Computed values

When MgLiI [Cmcm] is calculated with r²SCAN+rVV10, the mean atomic volume is 27.2 Å³ per atom.

We ran r²SCAN+rVV10 on NbAg2KSe4 [I-42m] and found that its mean atomic volume is 27.2 Å³ per atom.

We ran DFT (PBEsol) on Al5Pt4Si3 [P-42m] and found that its mean atomic volume is 16.4 Å³ per atom.

When IrNaB [P4/nmm] is calculated with DFT (r2SCAN), the mean atomic volume is 15.3 Å³ per atom.

When MgRh2Tl [Fm-3m] is calculated with DFT (r2SCAN), the mean atomic volume is 16.1 Å³ per atom.

We ran r²SCAN+U on MoZnCsF6 [Imma] and found that its mean atomic volume is 16.9 Å³ per atom.

When RhGeSe [P21/c] is calculated with DFT (r2SCAN), the mean atomic volume is 17.9 Å³ per atom.

When Mo3Ta2B4 [Immm] is calculated with DFT (PBE), the mean atomic volume is 11.5 Å³ per atom.

When L11 CuPt (+1% biaxial strain in the (0001) plane) is calculated with PET-MAD-S 1.6 (machine-learned potential), the mean atomic volume is 13.8 Å³ per atom.

When LaNaO2 [R-3m] is calculated with WC, the mean atomic volume is 16.0 Å³ per atom.

When RhScH3 [Cmcm] is calculated with DFT (r2SCAN), the mean atomic volume is 8.7 Å³ per atom.

We ran PET-OMAD-S (machine-learned potential) on Na7LiO4 [P-43m] and found that its mean atomic volume is 13.5 Å³ per atom.

When hcp Na is calculated with DFT (PBEsol), the mean atomic volume is 36.4 Å³ per atom. When Na (P63/mmc) is measured, the volume is 37.81 Å³/atom (5 K, diffraction).

When Ru2YP2 [I4/mmm] is calculated with DFT (r2SCAN), the mean atomic volume is 15.6 Å³ per atom.

We ran hybrid DFT (HSE06) on HfScAsS2 [Fddd] and found that its mean atomic volume is 21.9 Å³ per atom.

We ran DFT (r2SCAN) on AgLaSi2 [Cmcm] and found that its mean atomic volume is 20.5 Å³ per atom.

When BiGdTe [P4/nmm] is calculated with DFT (r2SCAN), the mean atomic volume is 30.4 Å³ per atom.

When CrCuO2 [C2/m] is calculated with DFT (PBE), the mean atomic volume is 11.1 Å³ per atom. As measured, CrCuO2 (R-3m) has a volume of 10.91 Å³/atom (diffraction).

We ran DFT (PBEsol) on zinc-blende GaAs and found that its mean atomic volume is 22.7 Å³ per atom. As measured, it has a volume of 22.59 Å³/atom (diffraction).

We ran r²SCAN+D4 on ZrTe2 [P63mc] and found that its mean atomic volume is 32.2 Å³ per atom.

We ran PET-OMAD-S (machine-learned potential) on SiC3 [Cm] and found that its mean atomic volume is 8.4 Å³ per atom.

When Nb2NiS5 [Cmcm] is calculated with r²SCAN+rVV10, the mean atomic volume is 19.7 Å³ per atom.

When B1 LiCl (at 2.5 GPa) is calculated with PBE+D3, the mean atomic volume is 15.6 Å³ per atom. Experimentally, LiCl (Fm-3m) at ambient pressure has a volume of 17.00 Å³/atom (diffraction).

We ran PET-OMat-S (machine-learned potential) on CuAu-I Ga0.5Al0.5As and found that its mean atomic volume is 23.7 Å³ per atom.